Experimentally, Pd (Fm-3m) has a bulk modulus of 187 GPa (fcc, 298 K, annealed). EAM (force field) predicts that fcc palladium has a bulk modulus of 195 GPa.
As measured, NdTe2 (P4/nmm) has a = 4.413, c = 9.026 Å (diffraction). SCAN predicts that neodymium ditelluride (NdTe₂) [No. 129] has a lattice constant a of 4.480 Å and a lattice constant c of 9.182 Å.